Experiment gives TeO2 (α, P41212) an optical gap of 3.75 eV.
Task: estimate the rVV10 result for TeO2 (space group P4_2/mbc, #135).
Answer: calculated bandgap energy 3.23 eV

Q: What does HSE06 give for a slab model of the (101) surface of W-Mo compound W2Mo (about 12 Å thick ({310} on the underlying cubic axes))?
A: The calculated bandgap energy is 0.00 eV.

Task: estimate the HSE06 result for Hf2GeN (space group P63/mmc) (+2.4% biaxial strain in the (0001) plane, other dimensions held).
Answer: calculated bandgap energy 0.00 eV

Q: What does r2SCAN+rVV10 give for CsHgBr2 (space group I-42m)?
A: The calculated bandgap energy is 0.89 eV.

Task: estimate the r²SCAN result for TbBO3 (space group Ama2, #40) (remark: 4f levels left out).
Answer: calculated bandgap energy 5.09 eV

Q: What does PBEsol0 give for C7H3F2As (space group P2_1/m, #11)?
A: The calculated bandgap energy is 3.69 eV.

Q: What does DD-RSH-CAM with spin-orbit coupling give for NaInTe2 (sodium indium telluride) (space group I4/mcm, #140)?
A: The calculated bandgap energy is 1.49 eV.

Task: estimate the HSE06 result for SnSiC4N8 (space group P-43m).
Answer: calculated bandgap energy 5.23 eV

When BaCuSF (P4/nmm) is measured, the band gap is 3.2 eV (optical measurement).
Q: What does PBEsol give for BaCuSF (space group P4/nmm, #129)?
A: The calculated bandgap energy is 1.50 eV.

Q: What does PBEsol0 give for InAl4PAs4 (space group Cm, #8)?
A: The calculated bandgap energy is 2.56 eV.

Task: estimate the HSE06 result for Cs2MoI6 (cesium molybdenum iodide) (space group P-3m1, #164) (on the lattice of Cs2UI6) (remark: doubtful).
Answer: calculated bandgap energy 0.61 eV

Task: estimate the HSE06 result for the Nb-Pd compound Nb8Pd (space group Fmmm, #69).
Answer: calculated bandgap energy 0.00 eV

Q: What does HSEsol give for KTmO2 (potassium thulium oxide) (space group R-3m, #166)?
A: The calculated bandgap energy is 0.00 eV.

Task: estimate the HSE06 result for TlAgMgF6 (thallium silver magnesium fluoride) (space group P4_2nm, #102).
Answer: calculated bandgap energy 2.19 eV

Task: estimate the r2SCANh result for ZrP2O6H2 (space group P-3m1) (-0.8% biaxial strain in the (0001) plane).
Answer: calculated bandgap energy 6.02 eV

Q: What does HSE06 give for EuMg5As4 (europium magnesium arsenide) (space group P-3m1, #164)?
A: The calculated bandgap energy is 1.08 eV.

Q: What does GW (G0W0@r2SCAN) give for NiAs-type MgS (space group P6_3/mmc, #194)?
A: The calculated bandgap energy is 5.41 eV.

Task: estimate the HSE06 result for Ga8PAs6Sb (space group R3m, #160) (on the lattice of Al8PAs6Sb).
Answer: calculated bandgap energy 0.46 eV

Task: estimate the PBEsol result for the (11-20) facet of Pd-Ni compound PdNi7 (space group R-3m, #166) (3.8 Å film).
Answer: calculated bandgap energy 0.00 eV

Q: What does rVV10+SOC give for HfZrSe2Te2 (space group P-6m2, #187)?
A: The calculated bandgap energy is 0.00 eV.

Q: What does mBEEF give for Ca4Ni4Al (space group C2/m)?
A: The calculated bandgap energy is 0.00 eV.

Experimentally, unstrained GaAs (zincblende, F-43m) has a band gap of 1.43 eV.
Q: What does HSE06 give for zinc-blende GaAs (space group F-43m) (+1% biaxial strain in the (110) plane)?
A: The calculated bandgap energy is 1.19 eV.

Measurements on ZnSb (Pbca) find a band gap of 0.5 eV (298 K).
Q: What does HSE06, corrected for spin-orbit coupling give for orthorhombic ZnSb?
A: The calculated bandgap energy is 0.60 eV.

Q: What does r²SCAN give for TiAu5Zn4 (space group Pmmm)?
A: The calculated bandgap energy is 0.00 eV.